Simulation summary

| compound | symmetry | case | lab value | method | remark | ω$_{max}$(Γ) [cm^-1] |
|---|---|---|---|---|---|---|
| orthorhombic calcium metagermanate perovskite | - | - | - | r²SCAN | without LO-TO splitting | 793 |
| tetragonal Ag$_5$Cu | P4/mmm, tetragonal | - | - | EAM (force field) | without LO-TO splitting | 192 |
| hexagonal YHBr$_2$ | P6$_3$/mmc, hexagonal | - | - | r²SCAN+D3(BJ) | without LO-TO splitting | 1125 |
| tetragonal K$_5$AgO$_2$Te | P4/mmm, tetragonal | - | - | MACE-MPA-0 (machine-learned potential) | without LO-TO splitting | 528 |
| NbMoPt4 | Pmmm | - | - | r²SCAN | without LO-TO splitting | 212 |
| ScZn12 | I4/mmm | - | - | r²SCAN | without LO-TO splitting | 276 |
| tetragonal ZrW$_2$Mo$_5$ | I4/mmm, tetragonal | - | - | EAM (force field) | without LO-TO splitting | 273 |
| trigonal MgCd$_3$S$_4$ | P3m1, trigonal | +3% uniaxial strain along [0001], other dimensions held | - | PBEsol | without LO-TO splitting | 340 |
| tetradymite-type Bi$_2$Se$_2$Te | - | +3.6% shear strain between [1-100] and [11-20] | unstrained Bi2Se2Te (rhombohedral tetradymite-type, R-3m): highest zone-centre phonon = 159 cm⁻¹ (300 K, polarised micro-Raman) | HSE06+D3(BJ) | without LO-TO splitting | 181 |
| zinc-blende MgSe | F-43m | at 1.5 GPa | - | PBEsol | without LO-TO splitting | 283 |
| D022 VNi$_3$ | - | +1.5% biaxial strain in the (001) plane, other dimensions held | - | HSE06 | without LO-TO splitting | 266 |
| monoclinic W$_{16}$AgAu | C2/m, monoclinic | - | - | PBEsol | without LO-TO splitting | 210 |
| orthorhombic LiTmSiO$_4$ | Pnma, orthorhombic | - | - | r²SCAN | without LO-TO splitting | 1050 |
| cubic cesium cadmium chloride | Pm-3m, cubic | - | - | BLYP | without LO-TO splitting | 196 |
| cubic hafnium pyrovanadate | Pa-3, cubic | - | - | r²SCAN+U+rVV10 | without LO-TO splitting | 1061 |
| cubic MgZrPdAg | F-43m, cubic | - | - | PET-MAD-S 1.6 (machine-learned potential) | without LO-TO splitting | 245 |
| ScSbSe | P4/nmm | +4.5% uniaxial strain along [001], other dimensions held | - | PBEsol | without LO-TO splitting | 259 |
| Nb2Ta2CN2 | Imm2 | - | - | SevenNet-0 (machine-learned potential) | without LO-TO splitting | 544 |
| tetragonal NbTaC$_2$ | P4mm, tetragonal | - | - | PET-OMAD-S (machine-learned potential) | without LO-TO splitting | 638 |
| cubic aluminium phosphate | F-43m, cubic | on the lattice of AlVO4 | - | BLYP | without LO-TO splitting | 882 |
| cubic AuNiSb | F-43m, cubic | - | - | PBEsol | without LO-TO splitting | 212 |
| hexagonal BaSn$_3$O$_4$ | P-62c, hexagonal | - | - | MACE-MPA-0 (machine-learned potential) | without LO-TO splitting | 537 |
| tetragonal Nb$_5$Mo$_3$ | P4/mmm, tetragonal | at 3 GPa | - | PBEsol | without LO-TO splitting | 261 |
| monoclinic La$_2$BeO$_4$ | P2$_1$/c, monoclinic | - | - | r²SCAN | without LO-TO splitting | 817 |
| NbO2 | C2 | - | - | r²SCAN | without LO-TO splitting | 819 |
| monoclinic Mg$_2$ZrTiO$_6$ | C2/m, monoclinic | - | - | r²SCAN+D3(BJ)-ATM | without LO-TO splitting | 804 |
| In2AlSbAs2 | Cm | - | - | PBEsol | without LO-TO splitting | 337 |
| tetragonal Nb$_4$Si$_3$ | I4/mmm, tetragonal | - | - | PET-OMat-S (machine-learned potential) | without LO-TO splitting | 329 |
| rhombohedral NaScBi$_2$O$_6$ | R3, rhombohedral | +3% biaxial strain in the (0001) plane | - | r²SCAN+D3(BJ) | without LO-TO splitting | 542 |
| orthorhombic cesium praseodymium sulfate | Pnna, orthorhombic | - | - | r²SCAN | without LO-TO splitting | 1198 |
| monoclinic Ag$_2$Ga$_2$GeO$_6$ | C2/m, monoclinic | - | - | HSE06 | without LO-TO splitting | 678 |
| tetragonal SrMg$_2$Hf$_2$O$_7$ | I4/mmm, tetragonal | - | - | r²SCAN | without LO-TO splitting | 797 |